Laboratory data

BH2C2INF3 (P21/c, Z = 4, 173 K, diffraction) by measurement -> unit cell volume 594.6 Å³, or 14.87 Å³ per atom
U3As4 (Th3P4 type, I-43d, Z = 4) by measurement -> unit cell volume 618.7 Å³, or 22.10 Å³ per atom
Y2Mn2O7 (Fd-3m, Z = 8, powder, X-ray diffraction) by measurement -> unit cell volume 969.2 Å³, or 11.01 Å³ per atom
SrCuSb (P63/mmc, Z = 2, powder, X-ray diffraction) by measurement -> unit cell volume 155.3 Å³, or 25.89 Å³ per atom